Simulation summary

| crystal | symmetry | system | measured | theory | remark | result |
|---|---|---|---|---|---|---|
| Ca2Rh5InSi2 | P4/mbm | - | - | r²SCAN | - | energy above hull (E_hull) 0.0 meV per atom; cohesive energy per atom 5.16 eV per atom; N(EF) 0.35 per eV per atom; bare linear specific-heat coefficient γb 8.2 mJ/(mol K²); calculated density 7.69 g cm⁻³ |
| C2GeSnTa4 | P-6m2 | - | - | r²SCAN | - | energy above hull (E_hull) 82 meV per atom; cohesive energy per atom 7.23 eV per atom; N(EF) 0.34 per eV per atom; bare linear specific-heat coefficient γb 6.48 mJ/(mol K²); calculated density 13.07 g cm⁻³; ΔHf (incl. SOC) -0.456 eV per atom |
| ZrTa2MoSiGe | C2 | - | - | PBEsol+DMFT | - | electronic specific heat coefficient 8.952 mJ/(mol K²) |
| Ba3GeO5 | P4/ncc | - | - | r²SCAN | - | vibrational contribution to the entropy at 50 K 32.4 J/(mol K); vibrational contribution to the entropy at 100 K 93.6 J/(mol K); vibrational contribution to the entropy at 200 K 192.6 J/(mol K); vibrational contribution to the entropy at 298 K 264.6 J/(mol K); vibrational contribution to the entropy at 600 K 405.9 J/(mol K); vibrational contribution to the entropy at 1000 K 517.5 J/(mol K) |
| FeNi4 | Immm | - | Fe0.2Ni0.8 (alloy, fcc, Fm-3m): density = 8.65 g/cm³ (298 K) | r²SCAN | - | energy above hull (E_hull) 52 meV per atom; cohesive energy per atom 4.71 eV per atom; N(EF) 0.93 per eV per atom; bare linear specific-heat coefficient γb 11.00 mJ/(mol K²); calculated density 8.97 g cm⁻³ |
| Sb2SeY3 | Immm | - | - | r²SCAN+rVV10 | - | energy above hull (E_hull) 0.0 meV per atom; cohesive energy per atom 5.19 eV per atom; N(EF) 0.28 per eV per atom; bare linear specific-heat coefficient γb 3.96 mJ/(mol K²); calculated density 5.91 g cm⁻³; ΔHf (incl. SOC) -1.635 eV per atom |
| FePt5Sb | P4/mmm | - | - | r²SCAN | - | energy above hull (E_hull) 0.0 meV per atom; cohesive energy per atom 5.41 eV per atom; N(EF) 0.31 per eV per atom; bare linear specific-heat coefficient γb 5.04 mJ/(mol K²); calculated density 16.38 g cm⁻³; ΔHf (incl. SOC) -0.284 eV per atom |
| Heusler GaHfNi2 | - | - | - | GGA-PBEsol | - | lowest ω_opt(Γ) (< 0 if imaginary) 118.8 1/cm; average linear thermal expansion coefficient at 300 K 11.89 10⁻⁶/K; Grüneisen parameter at 300 K 2.136; Cp(300 K) 99.48 J/(mol K); entropy at 298.15 K 146.76 J/(mol K) |
| Ag5Ni2Pt2 | Immm | - | - | PBEsol+DMFT | - | electronic specific heat coefficient 31.590 mJ/(mol K²) |
| Y2Pd3Ga5 | Ibam | - | - | r²SCAN | - | energy above hull (E_hull) 0.0 meV per atom; cohesive energy per atom 4.29 eV per atom; N(EF) 0.45 per eV per atom; bare linear specific-heat coefficient γb 10.6 mJ/(mol K²); calculated density 7.71 g cm⁻³ |
| Ni2Si2Zr | Fmmm | - | - | PBEsol+DMFT | - | electronic specific heat coefficient 6.255 mJ/(mol K²) |
| Cu3TaZn2 | P4/mmm | - | - | r²SCAN | - | energy above hull (E_hull) 53 meV per atom; cohesive energy per atom 3.81 eV per atom; N(EF) 0.37 per eV per atom; bare linear specific-heat coefficient γb 5.22 mJ/(mol K²); calculated density 10.52 g cm⁻³; ΔHf (incl. SOC) -0.045 eV per atom |
| NiSi | Pmmn | strained +1.12% in shear between [001] and [010] | unstrained NiSi (Pnma): Sommerfeld coefficient = 1.73 mJ/(mol K²) | PBEsol+DMFT | - | electronic specific heat coefficient 1.356 mJ/(mol K²) |
| B4Mn2Mo | Immm | - | - | PBEsol+DMFT | - | electronic specific heat coefficient 60.242 mJ/(mol K²) |
| AlMgRhTi | F-43m | - | - | PET-OMAD-S (machine-learned potential) | - | lowest ω_opt(Γ) (< 0 if imaginary) 168.8 1/cm; average linear thermal expansion coefficient at 300 K 10.71 10⁻⁶/K; Grüneisen parameter at 300 K 1.717; Cp(300 K) 90.56 J/(mol K); entropy at 298.15 K 106.16 J/(mol K) |
| amorphous Hf79Zr21 oxynitride with 7% N | - | - | - | r²SCAN+rVV10 | a learned potential made the glass | vibrational entropy at 300 K 2.44 k_B per atom; ZPE 67.5 meV per atom |
| O15V8 | P-1 | - | - | r²SCAN+U | - | energy above hull (E_hull) 3 meV per atom; N(EF) 0.06 per eV per atom; bare linear specific-heat coefficient γb 3.2 mJ/(mol K²); calculated density 4.65 g cm⁻³ |
| CoRhSnZn(110) | F-43m | 4.3 Å thin film | - | PBEsol+DMFT | - | electronic specific heat coefficient 59.96 mJ/(mol K²) |
| RhSbTe4 | P2/m | - | - | r²SCAN+rVV10 | - | energy above hull (E_hull) 48 meV per atom; cohesive energy per atom 3.36 eV per atom; N(EF) 0.42 per eV per atom; bare linear specific-heat coefficient γb 5.94 mJ/(mol K²); calculated density 7.46 g cm⁻³; ΔHf (incl. SOC) -0.252 eV per atom |
| GaNV2 MAX phase | - | - | - | PBEsol+DMFT | - | electronic specific heat coefficient 8.496 mJ/(mol K²) |
| CuZn2Ga8 | P4/mmm | - | - | r²SCAN | - | energy above hull (E_hull) 123 meV per atom; cohesive energy per atom 2.59 eV per atom; N(EF) 0.34 per eV per atom; bare linear specific-heat coefficient γb 8.8 mJ/(mol K²); calculated density 6.81 g cm⁻³ |
| Au2Si | C2/m | - | - | r²SCAN | - | energy above hull (E_hull) 72 meV per atom; cohesive energy per atom 3.78 eV per atom; N(EF) 0.31 per eV per atom; bare linear specific-heat coefficient γb 2.22 mJ/(mol K²); calculated density 13.1 g cm⁻³; ΔHf (incl. SOC) 0.037 eV per atom |
| CrMnTa2 | Fm-3m | - | - | r²SCAN | - | energy above hull (E_hull) 49 meV per atom; cohesive energy per atom 5.68 eV per atom; N(EF) 0.58 per eV per atom; bare linear specific-heat coefficient γb 5.48 mJ/(mol K²); calculated density 13.49 g cm⁻³; ΔHf (incl. SOC) -0.031 eV per atom |
| Hf6NNi2 | C2/m | - | - | r²SCAN | - | energy above hull (E_hull) 15 meV per atom; cohesive energy per atom 6.50 eV per atom; N(EF) 0.69 per eV per atom; bare linear specific-heat coefficient γb 14.58 mJ/(mol K²); calculated density 12.88 g cm⁻³; ΔHf (incl. SOC) -0.701 eV per atom |
| Bi2CrNiO6 | P21/c | - | - | r²SCAN+U | - | energy above hull (E_hull) 53 meV per atom; N(EF) 0.21 per eV per atom; bare linear specific-heat coefficient γb 4.9 mJ/(mol K²); calculated density 8.92 g cm⁻³; ΔHf (incl. SOC) -1.437 eV per atom |
| Al3Cr2Fe3 | Immm | - | - | r²SCAN | - | energy above hull (E_hull) 142 meV per atom; cohesive energy per atom 4.04 eV per atom; N(EF) 0.54 per eV per atom; bare linear specific-heat coefficient γb 10.24 mJ/(mol K²); calculated density 5.96 g cm⁻³ |
| CCr2Zn | R-3m | - | - | PBEsol+DMFT | - | electronic specific heat coefficient 12.064 mJ/(mol K²) |
| Nb3Te4 | P63/m | - | - | r²SCAN, quasi-harmonic to first order, at constant pressure, with the electrons' part, if any | - | r2SCAN-calculated heat capacity Cp at 300 K 170.8 J/(mol K) |
| GaPdSr | P-6m2 | - | - | r²SCAN | - | energy above hull (E_hull) 39 meV per atom; cohesive energy per atom 3.59 eV per atom; N(EF) 0.70 per eV per atom; bare linear specific-heat coefficient γb 4.92 mJ/(mol K²); calculated density 5.93 g cm⁻³ |
| Au2Er2Sn | P42/mnm | - | - | r²SCAN | 4f levels left out | energy above hull (E_hull) 38 meV per atom; N(EF) 0.29 per eV per atom; bare linear specific-heat coefficient γb 3.35 mJ/(mol K²); calculated density 12.48 g cm⁻³; ΔHf (incl. SOC) -0.943 eV per atom |
| Ca3Ag3SbAs2 | P-62m | - | - | r²SCAN | - | energy above hull (E_hull) 0.0 meV per atom; cohesive energy per atom 3.45 eV per atom; N(EF) 0.003 per eV per atom; bare linear specific-heat coefficient γb 0.072 mJ/(mol K²); calculated density 5.88 g cm⁻³; ΔHf (incl. SOC) -0.874 eV per atom |
| NiSn with Cu on 5 of 10 Ni sites and Ga on 4 of 10 Sn sites | - | - | - | r²SCAN | it fails the test of stability | excess volume relative to the pure elements -7.63 %; enthalpy of formation from the elements -0.1358 eV/atom; formation energy relative to competing phases 0.0893 eV/atom |